Computed values

MgZn2O3 (Imm2) by r2SCAN meta-GGA → theoretical lowest direct bandgap 1.982 eV [expt.: MgZn2O3 (alloy, P63mc): band gap 3.99 eV (film, optical transmission)]
antifluorite Li2O, (001) biaxial strain, ε = +2% by DFT-LDA → theoretical lowest direct bandgap 5.521 eV
Ta2O5 (Pbam) by DFT (PBE) → theoretical lowest direct bandgap 3.103 eV [expt.: Ta2O5 (Amm2): band gap 4.0 eV (powder, diffuse reflectance)]
SrMg2Sb2 (P-3m1), on the lattice of SrMg2Bi2 by r2SCAN+D3(BJ) → theoretical lowest direct bandgap 1.938 eV
AlB2N3 (I-4m2), under biaxial strain of +1% in the (100) plane, other dimensions fixed by DFT-LDA → theoretical lowest direct bandgap 3.425 eV
SrAlSiH (P3m1), under biaxial strain of -2.25% in the (0001) plane, other dimensions fixed by PBE0@PBE → theoretical lowest direct bandgap 2.526 eV
ordered Mg0.25Zn0.75O (P3m1), (0001) biaxial strain, ε = +1.5% by r2SCAN meta-GGA → theoretical lowest direct bandgap 1.542 eV [expt.: Mg0.25Zn0.75O (alloy, P63mc): band gap 3.83 eV (film, optical absorption)]
SrGaSnH (P3m1), (0001) biaxial strain, ε = +0.8% by DFT (PBEsol) → theoretical lowest direct bandgap 0.497 eV
WTeMo2O12 (Imm2) by WC → theoretical lowest direct bandgap 1.151 eV
wurtzite CuCl (11-20), 7.7-Å-thick slab by HSE06 hybrid DFT → theoretical lowest direct bandgap 3.116 eV [expt.: bulk CuCl (F-43m): band gap 3.4 eV]
zincblende AlAs (F-43m), -2.4% uniaxial strain parallel to [110] by DFT-LDA → theoretical lowest direct bandgap 1.661 eV [expt.: unstrained AlAs (F-43m): smallest direct gap 3.02 eV (at room temperature)]
antifluorite Li2Se by HSE06 hybrid DFT → theoretical lowest direct bandgap 4.458 eV
MgCN2 (R-3m), (0001) biaxial strain, ε = -1.2% by DFT (PBE) → theoretical lowest direct bandgap 4.613 eV
ScYN2 (P3m1), fixed ScInN2 cell by HSEsol → theoretical lowest direct bandgap 4.012 eV
zincblende AlSb, (001) biaxial strain, ε = +4.5% by r2SCAN meta-GGA → theoretical lowest direct bandgap 1.325 eV [expt.: unstrained AlSb (zincblende, F-43m): smallest direct gap 2.3 eV (295 K, critical point E0, electroreflectance)]
ScGaAlN3 (P3m1), fixed ScInAlN3 cell by HSE03 → theoretical lowest direct bandgap 2.963 eV
marcasite FeS2 (Pnnm) by GW (G₀W₀@PBE) → theoretical lowest direct bandgap 1.074 eV
ilmenite MgTiO3 by revPBE → theoretical lowest direct bandgap 3.702 eV [expt.: band gap 3.7 eV (298 K)]
diamond cubic Si (Fd-3m) by SCAN → theoretical lowest direct bandgap 2.855 eV [expt.: smallest direct gap 3.4 eV (300 K)]
hexagonal ZnS, (0001) biaxial strain, ε = +2% by DFT-LDA → theoretical lowest direct bandgap 2.094 eV [expt.: unstrained ZnS (2H, P63mc): band gap 3.91 eV (2 K, gap at Gamma)]
MgZnSe2 (P3m1), -0.5% biaxial strain in the (0001) plane by HSE06@PBE → theoretical lowest direct bandgap 2.674 eV
GaAs (F-43m), on the lattice of GaP by WC → theoretical lowest direct bandgap 1.192 eV [expt.: unstrained GaAs (cubic, F-43m): band gap 1.42 eV (direct)]
hexagonal InGaO3 (P63/mmc), +0.8% uniaxial strain along [0001] by HSE06@PBE → theoretical lowest direct bandgap 3.340 eV [expt.: unstrained InGaO3 (β-Ga2O3 type, C2/m): band gap 3.3 eV (approximate)]
W3S4Se2 (Cm) by PBE+D3(BJ) → theoretical lowest direct bandgap 1.502 eV